Calculated properties

Calculations on Zr2TiZn6 (P6/mmm) with r²SCAN yield a free-carrier plasma frequency of 3.39 eV, an rms Fermi velocity ⟨v_F²⟩^(1/2) of 3.21 ×10⁵ m/s, a ρ0λ product of 14.9 ×10⁻¹⁶ Ω m², a minimum plasma energy ħω_p of 2.49 eV, a maximum plasma frequency of 4.69 eV and a ρ × λ (best axis) of 8.06 ×10⁻¹⁶ Ω m². Calculations on NiPd4AlAs (P4/mmm, tetragonal) with r²SCAN yield a NN Pd–As separation of 2.53 Å, a NN Ni–Pd separation of 2.63 Å and a NN Pd–Al separation of 2.63 Å. Calculations on FeTi6N4 (Cmcm, orthorhombic) with r²SCAN yield a B0 of 243 GPa. With r²SCAN, we obtain for Sc2Ni3B6 (Cmmm, orthorhombic) a mean Bader charge on scandium atoms of 1.73 e, a mean Bader charge on nickel atoms of -0.16 e and a mean Bader charge on boron atoms of -0.50 e. Calculations on CdBeZn2S4 (I-42m, tetragonal) with HLE16 yield an average electron effective mass of 0.31 m_e. With r2SCAN+rVV10, we obtain for Pnma Co2Si(101) on I-42d CdGeAs2(110) a minimum distance across the interface d_min of 2.22 Å and a dipole-induced potential shift at the interface of 0.23 eV. Calculations on Nb3CSb (Cmcm, orthorhombic) with r²SCAN yield a NN Nb–C separation of 2.15 Å and a NN Nb–Sb separation of 2.87 Å. Calculations on Ba3Te2Se (P-3m1, trigonal) with r2SCAN+rVV10 yield a shear elastic modulus of 20.0 GPa, an E-modulus of 50.4 GPa, a Poisson ratio of 0.26, a calculated density of 5.08 g cm⁻³, an incompressibility K of 34.8 GPa and an elastic anisotropy index Aᵁ of 1.4. Calculations on BaLaCuTe2Se (Cmcm, orthorhombic) with r2SCAN+rVV10 (remark: without LO-TO splitting) yield a highest optical phonon frequency at Γ of 183 cm⁻¹. Calculations on K3Y(PO4)2 (P-3m1, trigonal) with r²SCAN yield an EFG tensor eigenvalue Vzz for Y of 1.41 ×10²¹ V/m², an EFG asymmetry parameter η at the Y site of 0.00, an EFG tensor eigenvalue Vzz for P of -3.38 ×10²¹ V/m² and an EFG asymmetry parameter η at the P site of 0.00. Calculations on Tl2Sr(SeO3)2 (C2/m, monoclinic) with r2SCAN+rVV10 yield an electron effective mass along [010] of 0.50 m_e, an electron effective mass me* at 6° from a of 0.65 m_e and an electron effective mass at 6° from c* of 1.2 m_e. With DFT-LDA, we obtain for C2N2S2Se (Pnma, orthorhombic) (at 0.5 GPa) an average electron effective mass of 0.68 m_e. Calculations on ZrPtGa5 (P4/mmm) with r²SCAN yield an interband ε2 at 3 eV of 17 and an interband ε2 at 5 eV of 11. Calculations on the V(W)–H(i) center in 2H-WSe2 (P63/mmc, hexagonal) with HSE yield a M_tot (q = -2) of 1 Bohr magnetons. Calculations on La2Fe14C (P42/mnm, tetragonal) with r²SCAN yield a per-atom electron population of the occupied La(5d) states of 2.6, a centroid of the occupied La 5d PDOS (EF = 0) of -2.21 eV, a per-atom electron population of the occupied La(4f) states of 0.2, a centroid of the occupied La 4f PDOS (EF = 0) of -1.53 eV, a per-atom electron population of the occupied Fe(3d) states of 6.7 and a centroid of the occupied Fe 3d PDOS (EF = 0) of -2.48 eV. With r²SCAN, we obtain for Gd2IrO6 (P212121, orthorhombic) (600 K) a lattice thermal conductivity (kL) of 2.0 W m-1 K-1, an isotopically pure lattice thermal conductivity of 2.0 W m-1 K-1, a polycrystalline lattice thermal conductivity (100 nm grain size) of 1.6 W m-1 K-1, a thermal diffusivity α (lattice only) of 0.71 mm²/s, a CV of 2.88 MJ/(m³ K) and a heat-capacity-weighted anharmonic linewidth-to-frequency ratio in percent of 3.9. With GGA-PBEsol, we obtain for Ca2AuO2Cl (R-3m, rhombohedral) ((0001) in-plane biaxial strain of -1%) (remark: doubtful) a direction-averaged hole mass mh (harmonic mean) of 7.083 m_e. With r2SCAN+SOC, we obtain for NbMoAl6 (P4/mmm, tetragonal) (-4.5% uniaxial strain parallel to [001]) a DOS within ~0.2 eV of EF of 0.427 states/eV per atom, a strain-induced change in total energy of 24.91 meV/atom and a uniaxial normal stress (compression negative) of -11.99 GPa. Calculations on CuAl2O4 (P42/mcm, tetragonal) with r2SCAN+U yield a magnetic moment of 0.00 Bohr magnetons per atom. Calculations on LaRhIn (P-62m, hexagonal) with r²SCAN yield a La c-axis RMS displacement at 298 K of 0.102 Å, an rms displacement of La perpendicular to c at 298 K of 0.106 Å, a Rh c-axis RMS displacement at 298 K of 0.118 Å, an rms displacement of Rh perpendicular to c at 298 K of 0.121 Å, an In c-axis RMS displacement at 298 K of 0.103 Å and an rms displacement of In perpendicular to c at 298 K of 0.102 Å. With r2SCAN+rVV10 and r2SCAN, we obtain for ordered Mg0.25Hg0.25Cd0.5S (I-42m, tetragonal) a maximum thickness-shear electromechanical coupling coefficient k² of 6.9 %, a largest thin-film piezoelectric coefficient e31,f of 0.45 C/m2 and a max. energy harvesting FoM of 2.3 GPa. Calculations on Ni5(SeO3)4Br2 (P-1, triclinic) (u: 9.3, double counting: following, bands: pbesol, kelvin: 600) with PBEsol+DMFT at 600 K with U = 9.3 eV, paramagnetic yield a charge gap of the paramagnetic DMFT solution of 4.7 eV, a largest long-time local moment (z component, paramagnetic DMFT) of 1.89 Bohr magnetons and a maximum root-mean-square z component of the instantaneous local moment in DMFT of 1.92 Bohr magnetons. With r²SCAN, we obtain for the (110) facet of SrYScTe4 (P2/m, monoclinic) a surface energy per unit area of 0.42 J m⁻². With r2SCAN+rVV10, we obtain for Au (111) (Fm-3m)/HfO2 (001) (P42/nmc) (remark: this method failed a lab check: work of separation) a separation work of 0.68 J m⁻². Calculations on MgMo2O2(PO4)2 (P-1, triclinic) with r2SCAN+U shifted to the HSE06 gap yield a calculated absorption onset relative to the band gap of 0.41 eV, a direct absorption edge (α = 10 μm⁻¹) of 1.94 eV and a maximum theoretical PV efficiency for a 0.5-micrometer-thick absorber (direct absorption only) of 17.1 %. With r²SCAN, we obtain for FeRhAu (Cmcm, orthorhombic) an absorptive part ε2 of the interband dielectric function averaged from 800 to 2500 nm of 45. Calculations on the point defect Ca(i) in CaAl2O4 (P21/m, monoclinic) with r2SCAN with HSE06 band edges (remark: further charges may be stable) yield a zero-phonon line (ZPL) for hole capture at q = +1 of 5.23 eV, a relaxation energy for hole capture in charge state +1 of 0.78 eV, a mean phonon energy of the q → q + 1 hole-capture transition with q = +1 of 75 meV, a Huang–Rhys factor (lower bound) for hole capture in the +1 charge state of 10.4, a classical hole capture barrier from the configuration coordinate diagram (initial charge +1) of 6.33 eV and an emission peak energy for radiative hole capture in charge state +1 of 4.45 eV. With r²SCAN, we obtain for WAl5 (P6322, hexagonal) a D(EF) with spin-orbit interaction of 0.15 per eV per atom and a cohesive energy with SOC of 4.43 eV/atom. With r2SCAN+rVV10, we obtain for CrW2Te2Se4 (Pc, monoclinic) (600 K) a median speed of the phonons responsible for heat conduction along the easiest heat-flow direction of 2.1 km s⁻¹ and a median phonon lifetime (heat-carrying modes, κ_max direction) of 19 ps. Calculations on MgMnP2O7 (C2) with GW (G₀W₀@r2SCAN) yield a calculated band-gap energy of 7.32 eV. Calculations on Tl3VS4 (I-43m, cubic) with PET-OMat-S (machine-learned potential) yield a volume per atom of 28.4 Å³/atom. Experiment gives it a volume of 26.41 Å³/atom (diffraction). With r2SCAN+U+rVV10 shifted to the HSE06 gap, we obtain for Na3In3VCl8 (R-3m, rhombohedral) a real part of the refractive index at 589 nm with the electric field perpendicular to c of 1.98 and a refractive index along the c axis at 589 nm of 2.00.